DFT results

Task: estimate the DFT-r2SCAN result for GaPd2Sr3 (Pnma, #62).
Answer: mean atoms-in-molecules (AIM) charge on Sr 1.27 e, mean atoms-in-molecules (AIM) charge on Pd -1.67 e and mean atoms-in-molecules (AIM) charge on Ga -0.46 e

Task: estimate the DFT-HSE06 result for a substitutional N impurity at the O site in monoclinic HfO2 (remark: the host may rearrange around N_O(+6); N_O(+6) may not be converged; N_O(+5) may not be converged).
Answer: charge-state transition level (6+/5+) referenced to the VBM 0.22 eV and charge-state transition level (6+/5+) under the CBM 5.47 eV

Q: What does DFT-r2SCAN give for Al8Sc3La (P3m1, #156)?
A: The C11 is 174 GPa, the C12 is 41.7 GPa, the C13 is 49.3 GPa, the C33 is 135 GPa, the C44 is 65.5 GPa and the C14 is 1.3 GPa.

Q: What does HSE06+D3(BJ) give for 1T-SnSe2 (P-3m1, #164)?
A: The computed maximum gap around the Fermi energy is 1.324 eV and the computed HOMO-LUMO gap is 1.324 eV.
Experimentally, SnSe2 (P-3m1) has a band gap of 1.0 eV (n-type).

Task: estimate the DFT-r2SCAN result for Ir6CrW (P-6m2, #187).
Answer: ħω_p 5.12 eV, root-mean-square Fermi velocity 4.82 ×10⁵ m/s, resistivity–mean free path product (ρλ) 9.83 ×10⁻¹⁶ Ω m², ωp,min 4.76 eV, maximum plasma energy ħω_p 5.78 eV and resistivity × MFP along the best axis 7.39 ×10⁻¹⁶ Ω m²

Q: What does r2SCAN+rVV10 give for URb2O4 (I4/mmm, #139)?
A: The volume is 18.6 Å^3/atom.

Q: What does r2SCAN shifted to the HSE06 gap give for Cu2Ho2O5 (Pna2_1, #33) (remark: 4f levels left out)?
A: The optical absorption edge at 1 μm⁻¹ (direct transitions only) is 3.66 eV, the computed E_onset − Eg is 0.04 eV, the optical absorption edge at 10 μm⁻¹ (direct transitions only) is 4.40 eV, the optical absorption coefficient for vertical transitions at a wavelength of 589 nm is 0.00 per μm and the theoretical maximum power conversion efficiency of a 0.5 μm thick solar cell from direct absorption is 0.6 %.

Q: What does DFT-r2SCAN give for NiAs-type MgSe (P6_3/mmc, #194)?
A: The average electron effective mass is 0.38 m0.

Task: estimate the DFT-r2SCAN result for La3Pd2Ge2 (Immm).
Answer: E_form -0.92 eV/atom

Q: What does DFT-PBEsol give for FeRu4In5 (P4/mmm) (on the lattice of FeCo4In5)?
A: The density of states within about 0.2 eV of the Fermi energy is 1.045 states/eV per atom, the spin polarization P close to the Fermi level is -27.09 % and the highest spin magnetic moment among all atomic sites is 1.752 μ_B.

Task: estimate the DFT-PBEsol result for Sc3InN4 (I4/mmm) (at 4.5 GPa) (remark: without LO-TO splitting).
Answer: highest optical phonon frequency at Γ 538 1/cm

Q: What does DFT-r2SCAN give for WAs2 (C2/m, #12)?
A: The resistivity–mean free path product along the worst axis is 39.3 ×10⁻¹⁶ Ω m².

Q: What does r2SCAN with spin–orbit coupling give for valence-band holes in ScBiTeO6 (P-31c, #163)?
A: The peak τ-scaled power factor σS²/τ at 300 K under the constraint abs(S) ≥ 100 μV K⁻¹ is 3.1 ×10¹⁰ W/(m K² s).

Task: estimate the DFT-HSE06 result for Si (Ia-3, #206) (at a pressure of 3 GPa).
Answer: volume 17.6 Å^3/atom
Measurements on Si (Ia-3) at ambient pressure find a volume of 18.26 Å³/atom (diffraction).

Task: estimate the DFT-r2SCAN result for ZnMnCr (Imm2, #44).
Answer: B0 93 GPa

Task: estimate the r2SCAN shifted to the HSE06 gap result for Sc2(CN2)3 (C2/m).
Answer: index of refraction along b at a wavelength of 589 nm 1.93, refractive index at 589 nm for light polarized at 5° to a 2.03 and n(589 nm) nearly ⊥ ab 3.00